{"compound": "Co5Ag3", "space_group": "Pmm2", "method": "OFR2", "near-Fermi-level density of states (DOS, window half-width ≈ 0.2 eV) [states/eV per atom]": 0.875, "spin polarisation near the Fermi level [%]": -65.85, "max. atomic spin moment ms [Bohr magnetons]": 1.884}
{"compound": "MnCo4Pt", "space_group": "P2/m", "method": "r2SCAN", "near-Fermi-level density of states (DOS, window half-width ≈ 0.2 eV) [states/eV per atom]": 0.642, "spin polarisation near the Fermi level [%]": -50.72, "max. atomic spin moment ms [Bohr magnetons]": 3.694}
{"compound": "Ba3Ag2P4", "space_group": "C2/m", "method": "HISS", "remark": "doubtful", "near-Fermi-level density of states (DOS, window half-width ≈ 0.2 eV) [states/eV per atom]": 0.295}
{"compound": "SrLaN4 (strontium lanthanum nitride)", "space_group": "C2", "method": "PBEsol", "near-Fermi-level density of states (DOS, window half-width ≈ 0.2 eV) [states/eV per atom]": 0.496, "modulus of rigidity (Hill average) [GPa]": 40.82, "VRH-averaged elastic modulus E [GPa]": 106.0, "directionally averaged bare plasma frequency [eV]": 4.749, "direction-averaged ρλ [10⁻¹⁶ Ω m²]": 11.79, "νH": 0.298}
{"compound": "Ti3Co2NiSi3", "space_group": "Cm", "method": "LDA", "near-Fermi-level density of states (DOS, window half-width ≈ 0.2 eV) [states/eV per atom]": 0.575}
{"compound": "intermetallic PtAu2AgIn2", "space_group": "R3m", "method": "r2SCAN+SOC", "near-Fermi-level density of states (DOS, window half-width ≈ 0.2 eV) [states/eV per atom]": 0.379}
{"compound": "Cu2HfP2", "space_group": "P-3m1", "system": "-0.5% biaxial strain in the (0001) plane", "method": "PBEsol", "near-Fermi-level density of states (DOS, window half-width ≈ 0.2 eV) [states/eV per atom]": 0.133, "strain energy Es [meV atom⁻¹]": 0.665, "mean in-plane stress (negative in compression) [GPa]": -1.422}
{"compound": "intermetallic NbW", "space_group": "Cmmm", "system": "at 5 GPa", "method": "r2SCAN", "near-Fermi-level density of states (DOS, window half-width ≈ 0.2 eV) [states/eV per atom]": 0.620, "mean Fermi speed [10⁵ m/s]": 7.535, "directionally averaged bare plasma frequency [eV]": 8.237, "direction-averaged ρλ [10⁻¹⁶ Ω m²]": 6.719}
{"compound": "Mo2Si3C5", "space_group": "Imm2", "system": "(010) surface, 22.9 Å film", "method": "r2SCAN+SOC", "near-Fermi-level density of states (DOS, window half-width ≈ 0.2 eV) [states/eV per atom]": 0.443}
{"compound": "SrPtZnAl2", "space_group": "I4mm", "method": "r2SCAN-L", "near-Fermi-level density of states (DOS, window half-width ≈ 0.2 eV) [states/eV per atom]": 0.520}
{"compound": "AsS2", "space_group": "P63/mmc", "method": "r2SCAN+D3(BJ)", "remark": "doubtful: it relaxed to a cell whose proportions differ from the given one's by over 8%", "near-Fermi-level density of states (DOS, window half-width ≈ 0.2 eV) [states/eV per atom]": 0.495, "relative total energy (P21 phase taken as zero) [meV atom⁻¹]": 461.1}
{"compound": "intermetallic TiAuAl", "space_group": "I4mm", "system": "(110) surface, 4.1 Å film", "method": "AM05", "near-Fermi-level density of states (DOS, window half-width ≈ 0.2 eV) [states/eV per atom]": 1.483}
{"compound": "intermetallic TaAu5", "space_group": "P-62m", "method": "BEEF-vdW", "near-Fermi-level density of states (DOS, window half-width ≈ 0.2 eV) [states/eV per atom]": 0.426}
{"compound": "Y2NiPtC (yttrium nickel platinum carbide)", "space_group": "P4/mmm", "method": "HSE06", "near-Fermi-level density of states (DOS, window half-width ≈ 0.2 eV) [states/eV per atom]": 0.346, "modulus of rigidity (Hill average) [GPa]": 58.77, "VRH-averaged elastic modulus E [GPa]": 152.6, "C11 [GPa]": 225.0, "C12 [GPa]": 65.17, "C13 [GPa]": 63.58}
{"compound": "Ga3PBi2", "space_group": "P4/mmm", "method": "HSE06", "near-Fermi-level density of states (DOS, window half-width ≈ 0.2 eV) [states/eV per atom]": 0.382}
{"compound": "L12 CrPt3", "experiment": "ordered moment = 2.88 μB (for Cr, polarized neutron diffraction)", "method": "WC", "near-Fermi-level density of states (DOS, window half-width ≈ 0.2 eV) [states/eV per atom]": 1.278, "mean Fermi speed [10⁵ m/s]": 2.916, "spin polarisation near the Fermi level [%]": 56.55, "max. atomic spin moment ms [Bohr magnetons]": 2.766}